DFT results

revPBE run on YCu in Pm-3m, cubic finished: formation energy per atom = -0.26 eV per atom; vs measured: formation enthalpy -39 kJ/mol
r2SCAN meta-GGA run on Na3Sr(BO3)2 in P-3m1, trigonal finished: formation energy per atom = -2.31 eV per atom
r2SCAN meta-GGA run on Hf4MnPd in P4/mmm finished: formation energy per atom = -0.25 eV per atom
r2SCAN meta-GGA run on TaWC in P3m1, trigonal finished: formation energy per atom = -0.36 eV per atom
r2SCAN meta-GGA run on Sc2Mg3Pt4 in C2/m, monoclinic finished: formation energy per atom = -0.99 eV per atom
r2SCAN meta-GGA run on Hf4Ru3Ir in I4/mmm, tetragonal finished: formation energy per atom = -0.88 eV per atom
r2SCAN meta-GGA run on CmCl3 in P6_3/m, hexagonal finished: formation energy per atom = -2.55 eV per atom
r2SCAN+rVV10 run on UHICl in R3m, rhombohedral finished: formation energy per atom = -1.37 eV per atom
LAK run on GeBi2Se2Te2 in R-3m (remark: doubtful: it includes the strain energy of another functional's geometry) finished: formation energy per atom = 0.17 eV per atom
r2SCAN meta-GGA run on La4RuSb in P2_1/m, monoclinic finished: formation energy per atom = -0.64 eV per atom
r2SCAN+U+rVV10 run on WO3 in P4/nmm finished: formation energy per atom = -2.18 eV per atom; vs measured: WO3 (P21/c): formation enthalpy -201.45 kcal/mol, or -2.1839 eV/atom (298 K, yellow form)
r2SCAN meta-GGA run on Sc3Rh4In in R-3m finished: formation energy per atom = -1.00 eV per atom
r2SCAN meta-GGA run on ScMg2Si2 in P-1 finished: formation energy per atom = -0.35 eV per atom
r2SCAN meta-GGA run on Mg2CuAu9 in P4/mmm, tetragonal finished: formation energy per atom = -0.27 eV per atom
r2SCAN+U run on LaCu6Ta4Tc4O24 in P23 finished: formation energy per atom = -2.12 eV per atom
DFT (PBEsol) run on C10H8Cl2AgI2N2 in P-1, triclinic (remark: doubtful: it includes the strain energy of another functional's geometry) finished: formation energy per atom = -0.04 eV per atom